First-principles data

With r²SCAN, we obtain for CaAgZnGe2 (space group I-4m2) a permittivity at 633 nm (ε1) of 0.31 and a permittivity at 633 nm (ε2) of 17. With r²SCAN, we obtain for MnPa4O10 (space group I4/m) a states at Fermi level with spin-orbit coupling of 0.57 per eV per atom. Calculations on alpha-gallium nitride (+2.4% uniaxial strain along [11-20], other dimensions held) with PET-OMat-S (machine-learned potential) yield an energy relative to the unstrained cell of 7.026 meV/atom and a uniaxial stress, positive in tension of 7.622 GPa. Calculations on Cu2CdSiSe2S2 (space group Pmn21) with r²SCAN+rVV10 yield a density of 4.97 g/cm³, an energy above competing phases of 17 meV/atom and a cohesive energy of 3.79 eV/atom. With r²SCAN, we obtain for LuBiO2 (space group R-3m) a mean phonon frequency of 239 cm-1, a Debye temperature of the mean phonon frequency of 459 K, a widest phonon gap of 46 cm-1, a zero point energy of 44.5 meV/atom and an isochoric specific heat at 298 K of 0.208 J/(g K). With r²SCAN, we obtain for La2MgCu3Ge4 (space group P-4m2) a plasma frequency of 3.59 eV, a rms Fermi velocity of 5.88 ×10⁵ m/s, a resistivity times mean free path of 24.4 ×10⁻¹⁶ Ω m², a lowest plasma frequency of 2.67 eV, a highest plasma frequency of 3.98 eV and a resistivity times mean free path along best axis of 21.1 ×10⁻¹⁶ Ω m². Calculations on MgNb2O4 (space group Pbcm) with r²SCAN+SOC yield a undoped Seebeck coefficient (a, 900 K) of 389 μV/K and a undoped Seebeck coefficient (c, 900 K) of 343 μV/K. Calculations on C12H10Cd2N16 (space group P-1) with r²SCAN+rVV10 shifted to the HSE06 gap yield a refractive index at long wavelengths of 1.97, an electronic permittivity of 3.90, a refractive index at 589 nm of 2.12, a birefringence at long wavelengths of 0.625, a birefringence at 589 nm of 0.803 and an onset of direct absorption at 1 per μm of 2.61 eV. With r²SCAN, we obtain for Mg4ScNb3N8 (space group R-3m) a nearest neighbours (Nb–N) of 2.14 Å, a nearest neighbours (Mg–N) of 2.19 Å and a nearest neighbours (Sc–N) of 2.19 Å. Experimentally, Ni2In3 (P-3m1) has a formation enthalpy of -103.6 kJ/mol (298.15 K, experimental value quoted from Schmid). Calculations on Ni2In3 (space group P-3m1) with MACE-MPA-0 (machine-learned potential) yield a formation energy of -0.17 eV per atom. Calculations on I-copper tungsten sulfide (at 600 K) with r²SCAN+rVV10 yield a frequency below which heat is carried in 100 nm grains (50%) of 54 cm-1 and a frequency below which heat is carried in 100 nm grains (90%) of 110 cm-1. Calculations on Hf3ZrAs4 (space group P3m1) with r²SCAN yield an absorption of a small sphere in water (400 to 700 nm) of 18 μm²/μm³ and an absorption of a small sphere in water (700 to 1350 nm) of 5.4 μm²/μm³. Calculations on Bi2Se3(0001) [R-3m] grown on ZrO2(101) [P42/nmc] with r²SCAN+rVV10 with HSE06 band edges yield a valence offset (film less substrate) of 2.35 eV and a conduction offset (film less substrate) of -3.13 eV. Calculations on CaPdSn (space group Pnma) with r²SCAN yield a reflectance (450 nm) of 49 %, a reflectance (550 nm) of 41 %, a reflectance (633 nm) of 53 % and a reflectance (650 nm) of 56 %. Calculations on LiTaOsGe (space group F-43m) with HSE06 yield a computed band gap of 1.20 eV. Calculations on Se (selenium) (space group C2221) with r²SCAN+rVV10 yield a nearest neighbours (Se–Se) of 2.27 Å.